[r2SCAN meta-GGA] Ba5Hg (space group C2/m): volume = 55.7 Å³ per atom
[r2SCAN meta-GGA] AuInSr2 (space group P4/mmm, #123): volume = 30.5 Å³ per atom
[DFT (PBEsol)] alpha-NbO2: volume = 11.6 Å³ per atom [experiment: volume 11.71 Å³/atom (diffraction)]
[AM05] Cr3Ge (space group Pm-3n), +0.5% uniaxial strain along [111]: volume = 11.6 Å³ per atom